Calculated properties

r2SCAN meta-GGA gives ordered MgSe0.5Te0.5 in P3m1 a lowest Γ-point phonon frequency excluding acoustic modes (imaginary reported as negative) of 51.09 1/cm, a linear CTE α_avg (300 K) of 5.972 ppm/°C, an α_⊥c(300 K) of 8.103 ppm/°C, an α_c at room temperature of 1.710 ppm/°C, a Grüneisen parameter at room temperature of 0.590 and an isobaric heat capacity at room temperature of 46.62 J/(mol K).
PET-OMAD-S (machine-learned potential) gives arsenopyrite (FeAsS) (at 3 GPa) a lowest Γ-point phonon frequency excluding acoustic modes (imaginary reported as negative) of 141.3 1/cm, a linear CTE α_avg (300 K) of 7.393 ppm/°C, a Grüneisen parameter at room temperature of 1.393, an isobaric heat capacity at room temperature of 63.90 J/(mol K) and an entropy (298.15 K) of 61.56 J/(mol K). Experiment gives FeAsS (P21/c) at ambient pressure a linear thermal expansion coefficient of 10.3 10⁻⁶/K (300 to 673 K, in situ synchrotron X-ray diffraction). Experiment gives FeAsS (arsenopyrite, P21/c) at ambient pressure a heat capacity of 68.44 J/(mol K) (298 K) and a standard entropy of 68.5 J/(mol K) (298 K).
r2SCAN meta-GGA predicts that Zr4CN3 in Cmmm has a lowest Γ-point phonon frequency excluding acoustic modes (imaginary reported as negative) of 144.7 1/cm, a linear CTE α_avg (300 K) of 6.113 ppm/°C, a Grüneisen parameter at room temperature of 1.764, an isobaric heat capacity at room temperature of 158.72 J/(mol K) and an entropy (298.15 K) of 146.00 J/(mol K).
r2SCAN meta-GGA gives NbMo2 in Fmmm a lowest Γ-point phonon frequency excluding acoustic modes (imaginary reported as negative) of 148.8 1/cm, a linear CTE α_avg (300 K) of 5.206 ppm/°C, a Grüneisen parameter at room temperature of 1.572, an isobaric heat capacity at room temperature of 71.04 J/(mol K) and an entropy (298.15 K) of 85.86 J/(mol K).